Crystal, Symmetry, Functional, Result, lab value
Ti2MnRh2CuGa2, #115, r2SCAN, ω_p 3.2 eV; Fermi velocity v_F (rms) 0.41 ×10⁶ m/s; total density of states at E_F (spin up + spin down) 0.31 per eV per atom; electron-phonon coupling strength 0.20; transport electron-phonon coupling constant 0.22; median phonon energy weighted by α_tr²F(ω)/ω 17 meV, -
SrNiGe3, I4mm, r2SCAN, ω_p 4.8 eV; Fermi velocity v_F (rms) 0.70 ×10⁶ m/s; total density of states at E_F (spin up + spin down) 0.34 per eV per atom; electron-phonon coupling strength 0.42; transport electron-phonon coupling constant 0.41; median phonon energy weighted by α_tr²F(ω)/ω 16 meV, -
Y2HfN3, Immm, PBEsol with spin–orbit coupling, plasma energy ħω_p along a 5.2 eV; plasma frequency along the b axis 5.5 eV; ω_p (E ∥ c) 5.2 eV, -
YRh2Ge2, #139, r2SCAN, plasma energy ħω_p along a 3.4 eV; ω_p (E ∥ c) 5.2 eV, -
ZrGeSb, #129, PBEsol with spin–orbit coupling, plasma energy ħω_p along a 5.0 eV; ω_p (E ∥ c) 2.4 eV, -
Ti3NbN4, #221, r2SCAN, ω_p 8.4 eV; Fermi velocity v_F (rms) 0.78 ×10⁶ m/s; total density of states at E_F (spin up + spin down) 0.43 per eV per atom; electron-phonon coupling strength 1.21; transport electron-phonon coupling constant 1.79; median phonon energy weighted by α_tr²F(ω)/ω 20 meV, -
L12 FePt3, -, PBEsol, "spin-resolved plasma frequency ω_p (each spin) 3.0 eV; per-spin electronic density of states D(E_F) 0.40 per eV per atom; λ_e-ph (spin-up and spin-down carriers, each) 0.30; transport e-ph coupling strength for each spin direction 0.33", -
Ta2Ge, #140, r2SCAN, plasma energy ħω_p along a 3.4 eV; ω_p (E ∥ c) 4.4 eV, -
MgAu2Ga, #194, r2SCAN, ω_p 6.5 eV; Fermi velocity v_F (rms) 1.19 ×10⁶ m/s; total density of states at E_F (spin up + spin down) 0.21 per eV per atom; electron-phonon coupling strength 0.32; transport electron-phonon coupling constant 0.33; median phonon energy weighted by α_tr²F(ω)/ω 8.6 meV, -
Ba3Nb2O7, I4/mmm, r2SCAN, plasma energy ħω_p along a 4.0 eV; ω_p (E ∥ c) 0.93 eV, -
ScS, #194, r2SCAN, plasma energy ħω_p along a 3.2 eV; ω_p (E ∥ c) 1.8 eV, -
L1₀-ordered AgAu, -, r2SCAN, plasma energy ħω_p along a 8.9 eV; ω_p (E ∥ c) 8.4 eV, "Au0.5Ag0.5 (alloy, Fm-3m): plasma energy = 9.02 eV (film, Drude term of a Drude plus two-critical-point model)"
D03 Ta3W, Fm-3m, PBEsol with spin–orbit coupling, ω_p 8.3 eV; Fermi velocity v_F (rms) 0.66 ×10⁶ m/s; total density of states at E_F (spin up + spin down) 1.03 per eV per atom; electron-phonon coupling strength 0.59; transport electron-phonon coupling constant 0.58; median phonon energy weighted by α_tr²F(ω)/ω 16 meV, -
ZrAl4C4, #164, r2SCAN, plasma energy ħω_p along a 2.2 eV; ω_p (E ∥ c) 0.28 eV, -
Sc2InS, #166, r2SCAN, ω_p 3.8 eV; Fermi velocity v_F (rms) 0.48 ×10⁶ m/s; logarithmic average phonon frequency ω_log 14 meV; α²F(ω)/ω-weighted RMS phonon energy 21 meV; electron-phonon coupling constant λ times mean square phonon energy 150 meV²; median phonon energy weighted by α²F(ω)/ω 18 meV, -
Y3RhIn5, #189, r2SCAN, ω_p 3.1 eV; Fermi velocity v_F (rms) 0.54 ×10⁶ m/s; logarithmic average phonon frequency ω_log 13 meV; α²F(ω)/ω-weighted RMS phonon energy 14 meV; electron-phonon coupling constant λ times mean square phonon energy 42 meV²; median phonon energy weighted by α²F(ω)/ω 13 meV, -
Pt7Cu, #225, r2SCAN, ω_p 7.3 eV; Fermi velocity v_F (rms) 0.50 ×10⁶ m/s; total density of states at E_F (spin up + spin down) 1.24 per eV per atom; electron-phonon coupling strength 0.46; transport electron-phonon coupling constant 0.46; median phonon energy weighted by α_tr²F(ω)/ω 12 meV, -
SnTa3S6, P63/mcm, PBEsol with spin–orbit coupling, plasma energy ħω_p along a 2.8 eV; ω_p (E ∥ c) 0.62 eV, -